hexagonal diamond elemental silicon (P6$_3$/mmc), +3% biaxial strain in the (10-10) plane / GW (G0W0 from r2SCAN) / calculated band gap 0.72 eV [experiment: unstrained Si (4-layer polytype, P63/mmc): band gap = 1.2 eV (optical transmission)]
cubic Ba$_4$MnO$_{12}$Ta$_3$ (Im$\bar{3}$m) / DFT-r2SCAN / magnon bandwidth 39 meV
rhombohedral LiSb$_2$Te$_4$ (R$\bar{3}$m) / PBEsol with the coupling to phonons, with spin-orbit coupling / electronic specific heat coefficient γ including spin-orbit coupling 10.12 mJ/(mol K²)
rhombohedral Ga$_4$Zn$_3$ (R$\bar{3}$) / DFT-r2SCAN / plasma frequency 8.50 eV / root-mean-square Fermi velocity 11.4 ×10⁵ m/s / electrical resistivity times electron MFP 8.17 ×10⁻¹⁶ Ω m² / ω$_p$,min 7.85 eV / maximum Drude plasma frequency 8.81 eV / resistivity–mean free path product along the best axis 7.73 ×10⁻¹⁶ Ω m²
ScCmSe3 (Cmcm) / DFT-r2SCAN / density-of-states mass of conduction electrons 0.65 m0 / effective density of states in the conduction band at room temperature 1.3e+19 per cm³ / energy of the next same-spin conduction band above the lowest conduction band 0.34 eV / effective mass of holes 0.51 m0 / density of states effective mass of holes 0.59 m0 / N$_V$ (300 K) 1.2e+19 per cm³
tetragonal ordered Mg$_{0.75}$Cd$_{0.125}$Zn$_{0.125}$O (P4/mmm) / DFT-r2SCAN / phonon free energy at 50 K 64 meV per atom / phonon free energy at 100 K 63 meV per atom / phonon free energy at 200 K 57 meV per atom / phonon free energy at 298 K 42 meV per atom / phonon free energy at 600 K -38 meV per atom / phonon free energy at 1000 K -201 meV per atom
LuAlCl6 (C2) / HSE06+BSE (remark: doubtful) / binding energy E$_{bind}$ of the lowest momentum-direct exciton 1.470 eV / photon energy of the first optically allowed exciton resonance 4.898 eV / index of refraction n at a wavelength of 589 nm accounting for electron-hole attraction 1.893
orthorhombic Ni$_5$RhZn$_6$ (Cmmm) / DFT-r2SCAN (remark: metallic, and in good metals electrons carry most of the heat) / B/G ratio 3.81 / longitudinal wave velocity 5.06 km s⁻¹ / shear sound velocity 2.23 km s⁻¹ / v$_m$ 2.52 km s⁻¹ / Debye characteristic temperature 328 K / lower limit of lattice thermal conductivity 1.0 W/(m K)
monoclinic C$_2$Sc$_3$Y$_3$ (C2) / HSEsol / mean atomic volume 22.0 A^3/atom
tetragonal Cr$_4$PdV$_5$ (P4/mmm) / DFT-r2SCAN (remark: metallic, and in good metals electrons carry most of the heat) / B/G ratio 2.56 / longitudinal wave velocity 5.36 km s⁻¹ / shear sound velocity 2.72 km s⁻¹ / v$_m$ 3.04 km s⁻¹ / Debye characteristic temperature 384 K / lower limit of lattice thermal conductivity 1.1 W/(m K)
orthorhombic Bi$_2$Cr$_2$Ga$_2$O$_9$ (Pbam) / r2SCAN+U / maximum integrated spin magnetization within an atomic sphere 2.39 μB / ΔE (lowest non-altermagnetic order minus lowest altermagnetic order) -11 meV per magnetic atom
tetragonal BrCs$_2$I$_5$Mn (I4mm) / DFT-PBEsol / bulk modulus B 11 GPa
tetragonal Mg$_2$Rh$_9$Zn (P4/mmm) / DFT-r2SCAN / zz component of the Mg electric-field-gradient tensor in its principal axis system 0.00 ×10²¹ V/m² / zz component of the Zn electric-field-gradient tensor in its principal axis system -0.18 ×10²¹ V/m² / (V$_{xx}$ − V$_{yy}$)/V$_{zz}$ at the Zn site 0.00 / unsigned quadrupole coupling constant (QCC) of Zn 0.524 MHz / frequency of the uppermost Zn NQR line 0.157 MHz
triclinic C$_{11}$H$_{10}$Cu$_2$I$_2$N$_2$S (P$\bar{1}$) / r2SCAN+rVV10 / nitrogen 2p occupation number per atom 3.3 / occupied N 2p band centre relative to the VBM -5.60 eV / hydrogen 1s occupation number per atom 0.6 / occupied H 1s band centre relative to the VBM -6.98 eV / copper 3d occupation number per atom 9.8 / occupied Cu 3d band centre relative to the VBM -1.36 eV
monoclinic CoO$_6$RuSr$_2$ (C2/m), at 300 K / r2SCAN+U / wavenumber below which vibrational modes carry 50% of the heat current 90 cm⁻¹ / wavenumber below which vibrational modes carry 90% of the heat current 268 cm⁻¹
rhombohedral K$_4$Sc$_3$Te$_8$U (R$\bar{3}$m) / r2SCAN+rVV10 / E$_f$ -1.41 eV per atom